DFT results

Compound  Space group  Case  Method  Theoretical energy gap [eV]  experiment
Ni-Cu compound NiCu3  Pmm2  -  HSE06  0.00  Cu0.75Ni0.25 (alloy, Fm-3m): band gap 0 eV (metallic, no gap)
Cr-Ru compound Cr3Ru7  C2/m  -  HSE06  0.00  -
Li2AgZnF6 (lithium silver zinc fluoride)  P1  -  r2SCAN  1.12  -
weberite-type Gd3NbO7  C222_1  shear strain of +1.5% between the [010] and [100] directions  PBEsol  2.42  -
SeTe  Pmmn  -  r2SCAN+rVV10  0.00  Se0.5Te0.5 (alloy, P3121): optical gap 0.75 eV (approximate, nominal composition, optical absorption)
Ti-Ir-Cu compound Ti2IrCu5  C222  -  HISS+SOC  0.00  -
C10H28Cl4N4O4  P-1  -  HSE06  7.01  -
RbTlMgCl4  P21/m  -  HSE06  4.85  -
C18H10Cl2O2S2  P-1  +1.5% uniaxial strain along [100]  HSE06+D3  2.08  unstrained C18H10Cl2O2S2 (P-1): optical gap 2.08 eV (295 K, optical spectroscopy)
Zr2SiGeO8  I-4m2  -  WC  4.67  -
Co-Ir compound CoIr3  C2/m  -  r2SCAN  0.00  -
CsRb2MnO4 (cesium rubidium manganese oxide)  I-42m  under 1 GPa pressure  HSE06  3.78  -
Na2LaAcTe4 (sodium lanthanum actinium telluride)  P2/m  -  r2SCAN+rVV10  1.82  -
C6H6IKO4S  P2_1/c  -  HSE06  4.67  -
Co6GeSi  Fm-3m  -  r2SCAN  0.00  -
AgBa11Lu23O48Sr  P1  -  HSE06  1.78  -